{"compound": "tetragonal SnHg2SiAs4", "space_group": "I-4", "method": "r2SCANh", "volume [Å³ per atom]": 26}
{"compound": "triclinic CsSb2S4", "space_group": "P-1", "method": "r2SCAN+rVV10", "volume [Å³ per atom]": 28}
{"compound": "La8Pd5Pt", "space_group": "I-4", "method": "r²SCAN", "volume [Å³ per atom]": 28}
{"compound": "tetragonal Be4Na4AsP3", "space_group": "I4mm", "system": "6 GPa", "method": "GGA-PBEsol", "volume [Å³ per atom]": 14}
{"compound": "triclinic In2SiS3", "space_group": "P-1", "method": "r2SCAN+rVV10", "volume [Å³ per atom]": 25}
{"compound": "Nb2TaAu2", "space_group": "I4/mmm", "method": "r²SCAN", "volume [Å³ per atom]": 18}
{"compound": "CrB-type niobium monoboride", "space_group": "Cmcm", "system": "-1% [100] uniaxial strain", "method": "r²SCAN", "volume [Å³ per atom]": 11, "observed": "unstrained NbB (Cmcm): volume = 11.39 Å³/atom (diffraction)"}
{"compound": "cubic InMgSrLa", "space_group": "F-43m", "method": "BEEF-vdW", "volume [Å³ per atom]": 33}